Calculated properties

crystal  space group  system  method  remark  result  measured
SnCu7  Fm-3m  -  r2SCAN  -  imaginary dielectric function ε_2 (interband only) at 3 eV 8.9; imaginary dielectric function ε_2 (interband only) at 5 eV 6.0  -
Co2CuCl6  C2/c  -  r²SCAN+U+rVV10  -  Néel transition temperature 39 K; mean-field transition temperature T_MF 69 K; Curie–Weiss temperature -49 K; energy span of the magnon dispersion 38 meV; spin-wave velocity v_sw (maximum) 4.4 km s⁻¹; min. magnon speed 2.9 km s⁻¹  -
Sn2Ir  Fm-3m  -  PET-OMat-S (machine-learned potential)  -  volume per atom 22.2 Å^3/atom  volume 21.22 Å³/atom (diffraction)
C13H11ClN2O7  P-1  -  r²SCAN+rVV10  -  nitrogen 2p occupation number per atom 2.4; N 2p-band center vs. VBM (occupied states) -6.51 eV; chlorine 3p occupation number per atom 1.4; Cl 3p-band center vs. VBM (occupied states) -6.97 eV  -
AlZnCuMg3Y3  P-6  -  r2SCAN  -  aluminum 3p occupation number per atom 2.9; centroid of the occupied Al 3p PDOS (E_F = 0) -1.56 eV  -
Mn2CrV6  C2/m  -  r2SCAN  -  maximum sphere-projected spin moment 2.20 μ_B  -
Sn2Ag2Ba3  C2/m  -  r2SCAN  -  ΔE_f -0.56 eV atom⁻¹  -
VBa2O4Cl  Pbcm  -  r2SCAN  -  first-neighbor distance r(V–O) 1.71 Å; first-neighbor distance r(Ba–O) 2.72 Å; first-neighbor distance r(Ba–Cl) 3.15 Å  -
GaAlP2  R3m  O on P's site, site 3a at 0 0 0.12  HSE06  -  donor level (0/+1) above E_v 1.58 eV; donor level (0/+1) below E_c 0.68 eV; acceptor level (−1/0) above E_v 1.66 eV; acceptor level (−1/0) below E_c 0.60 eV  -
Tm2PrNa3S6  C2/m  -  r²SCAN shifted to the HSE06 gap  4f levels left out  lowest photon energy with direct absorption coefficient α_dir ≥ 1 μm⁻¹ 3.91 eV; theoretical absorption onset relative to the band gap 0.71 eV; lowest photon energy with direct absorption coefficient α_dir ≥ 10 μm⁻¹ 4.03 eV; α at 589 nm (direct transitions only) 0.00 per μm; η_max of an ideal 0.5 μm thick solar cell (direct transitions only) 0.2 %  -
TaAlO4  C2/m  Ta_i center  DD-RSH-CAM  -  double donor level (+1/+2) above E_v 5.17 eV; double donor level (+1/+2) below E_c 2.30 eV; donor level (0/+1) above E_v 5.77 eV; donor level (0/+1) below E_c 1.70 eV; acceptor level (−1/0) above E_v 6.12 eV; acceptor level (−1/0) below E_c 1.34 eV  -
TiCrCuS4  Cm  -  r2SCAN  -  first-neighbor distance r(Ti–S) 2.37 Å; first-neighbor distance r(Cr–S) 2.40 Å; first-neighbor distance r(Cu–S) 2.41 Å  -
RhCaAsF  P4/nmm  -  r2SCAN  -  avg. Bader charge (Ca) 1.59 e; avg. Bader charge (Rh) -0.32 e; avg. Bader charge (As) -0.40 e; avg. Bader charge (F) -0.87 e  -
Ge0.46875Si0.53125–germanium heterointerface grown on Si0.25Ge0.75(110)  -  -  HSE06 + SOC  -  conduction band offset E_c(Ge) − E_c(Ge0.46875Si0.53125) 0.137 eV; valence band offset E_v(Ge0.46875Si0.53125) − E_v(Ge) -0.446 eV; theoretical energy gap of Ge0.46875Si0.53125 0.955 eV; theoretical energy gap of Ge 0.646 eV  -
black P  Cmce  electrons  r²SCAN + SOC  The undoped crystal's own electrons and holes change the coefficient by 10 μV/K or more up to 10¹⁹ per cm³ at 300 K, up to 10¹⁹ at 600 K and up to 10²⁰ at 900 K, and the second set's often at heavier doping and lower temperature too. Those values hang on the gap, and on giving electrons and holes the same relaxation time. r2SCAN can close a real gap. HSE06 gives these bands a gap of 0.41 eV  Seebeck coefficient (1e+18 cm⁻³ doping, 300 K) -36 μV K⁻¹; Seebeck coefficient (1e+19 cm⁻³ doping, 300 K) -101 μV K⁻¹; Seebeck coefficient (1e+20 cm⁻³ doping, 300 K) -86 μV K⁻¹; Seebeck coefficient (1e+21 cm⁻³ doping, 300 K) -42 μV K⁻¹  -
PdP3O9  Cc  -  HSE06  -  theoretical E_g^dir 2.42 eV  -